{"compound": "thallium tetrafluoroaluminate (TlAlF4)", "space_group": "C2/c, No. 15", "method": "PBE0", "net magnetization [Bohr magnetons per atom]": 0.00}
{"compound": "Mg5O4Te", "space_group": "Cmcm, No. 63", "method": "DFT (r2SCAN)", "net magnetization [Bohr magnetons per atom]": 0.00}
{"compound": "Sr2FeVO6", "space_group": "P4/mmm, No. 123", "method": "r²SCAN+U", "net magnetization [Bohr magnetons per atom]": 0.00}
{"compound": "Mn3Al2Si3O12", "space_group": "Ia-3d", "method": "vdW-DF2", "remark": "in its own antiferromagnetic order", "net magnetization [Bohr magnetons per atom]": 0.00}
{"compound": "Mn2CuGe", "space_group": "P4/mmm, No. 123", "system": "moments aligned in the same direction", "method": "DFT (r2SCAN)", "net magnetization [Bohr magnetons per atom]": 1.63}
{"compound": "Mn3CoGa4", "space_group": "P4/mmm, No. 123", "system": "(110) in-plane biaxial strain of +2%", "method": "BEEF-vdW", "net magnetization [Bohr magnetons per atom]": 0.92}
{"compound": "FeNiPt2", "space_group": "P-1", "method": "DFT (r2SCAN)", "net magnetization [Bohr magnetons per atom]": 1.21}
{"compound": "Fe3Pt5", "space_group": "Cmmm", "method": "DFT (r2SCAN)", "net magnetization [Bohr magnetons per atom]": 0.00}
{"compound": "PtNi4In", "space_group": "P-6m2, No. 187", "method": "DFT (r2SCAN)", "net magnetization [Bohr magnetons per atom]": 0.21}
{"compound": "Sc5Co2Ir", "space_group": "I4/mcm, No. 140", "method": "DFT (r2SCAN)", "net magnetization [Bohr magnetons per atom]": 0.00}
{"compound": "Mn4Ga", "space_group": "R-3m, No. 166", "method": "DFT (r2SCAN)", "net magnetization [Bohr magnetons per atom]": 0.00}
{"compound": "Rh2PdSn", "space_group": "Fm-3m, No. 225", "method": "DFT (r2SCAN)", "net magnetization [Bohr magnetons per atom]": 0.18}
{"compound": "Co4PdS5", "space_group": "P42/mmc, No. 131", "method": "DFT (r2SCAN)", "net magnetization [Bohr magnetons per atom]": 0.00}
{"compound": "IrV2Te6", "space_group": "C2/m, No. 12", "method": "DFT (r2SCAN)", "net magnetization [Bohr magnetons per atom]": 0.00}
{"compound": "LaMnN2", "space_group": "Pmmn, No. 59", "method": "DFT (r2SCAN)", "net magnetization [Bohr magnetons per atom]": 0.00}
{"compound": "TiScBr6", "space_group": "R-3, No. 148", "method": "optB88-vdW", "net magnetization [Bohr magnetons per atom]": 0.12}
{"compound": "rubidium iron molybdate (RbFeMo2O8)", "space_group": "P-3m1, No. 164", "method": "HSEsol", "remark": "in its own antiferromagnetic order", "net magnetization [Bohr magnetons per atom]": 0.00}
{"compound": "Gd3Na2InS6", "space_group": "C2/m, No. 12", "method": "DFT (r2SCAN)", "net magnetization [Bohr magnetons per atom]": 1.75}
{"compound": "Nb5TcNi2B6", "space_group": "Cm, No. 8", "method": "DFT-PBEsol", "net magnetization [Bohr magnetons per atom]": 0.00}
{"compound": "MnCoGe", "space_group": "P4/nmm, No. 129", "method": "DFT (r2SCAN)", "net magnetization [Bohr magnetons per atom]": 0.00, "observed": "MnCoGe (orthorhombic TiNiSi-type, Pnma): saturation moment per atom = 1.287 μB (literature measurement)"}
{"compound": "Nb3Co8Ag", "space_group": "P3m1, No. 156", "system": "at a pressure of 12 GPa", "method": "BEEF-vdW", "net magnetization [Bohr magnetons per atom]": 0.23}
{"compound": "Al3Si4Sb3", "space_group": "Pc, No. 7", "method": "r²SCAN+rVV10", "net magnetization [Bohr magnetons per atom]": 0.00}
{"compound": "V2FePt9", "space_group": "P4/mmm, No. 123", "method": "hybrid DFT (HSE06)", "net magnetization [Bohr magnetons per atom]": 0.80}
{"compound": "MgIrBr6", "space_group": "C2/m, No. 12", "method": "r²SCAN+rVV10", "net magnetization [Bohr magnetons per atom]": 0.00}
{"compound": "ErSb2O4Cl", "space_group": "P4/mmm, No. 123", "method": "BLYP+U", "net magnetization [Bohr magnetons per atom]": 0.37}
{"compound": "Cu2Au2O3", "space_group": "I41/amd, No. 141", "method": "r²SCAN+rVV10", "net magnetization [Bohr magnetons per atom]": 0.00}
{"compound": "HfFe5", "space_group": "F-43m, No. 216", "system": "at a pressure of 5 GPa", "method": "r²SCAN+rVV10", "net magnetization [Bohr magnetons per atom]": 1.94}
{"compound": "Ba3Zn4Ge2", "space_group": "C2/m, No. 12", "method": "DFT (r2SCAN)", "net magnetization [Bohr magnetons per atom]": 0.08}
{"compound": "Zr2TiS4", "space_group": "C2/m", "method": "DFT (r2SCAN)", "net magnetization [Bohr magnetons per atom]": 0.00}
{"compound": "Ag4Se", "space_group": "P4/nmm, No. 129", "method": "r²SCAN+rVV10", "net magnetization [Bohr magnetons per atom]": 0.00}
{"compound": "ScAuSn4", "space_group": "R3m, No. 160", "method": "DFT-PBEsol", "net magnetization [Bohr magnetons per atom]": 0.00}
{"compound": "Sr2LaScO5", "space_group": "P4/mmm, No. 123", "method": "DFT (r2SCAN)", "net magnetization [Bohr magnetons per atom]": 0.00}